Simulation summary

At the HSE06 level, monoclinic rubidium holmium tin telluride (RbHoSnTe3) (P21/m, #11) (remark: 4f levels left out) shows a calculated direct gap Eg^dir of 1.38 eV, a calculated Eg^SOC of 1.24 eV and a calculated Eg^dir (with SOC) of 1.25 eV.

According to r2SCAN0, orthorhombic CaTaO2N (Pmc21, #26) (at the r2SCAN geometry) has a calculated direct gap Eg^dir of 3.67 eV. Experiment gives CaTaO2N (orthorhombic perovskite, Pnma) a band gap of 2.47 eV (powder, UV-vis diffuse reflectance).

At the r2SCAN+U+rVV10 level, triclinic sodium nickel chloride (NaNiCl4) (P-1, #2) shows a calculated direct gap Eg^dir of 0.38 eV.

At the HSE06 level, monoclinic lithium iron oxide (Li3Fe3O8) (C2/m, #12) shows a calculated direct gap Eg^dir of 2.04 eV.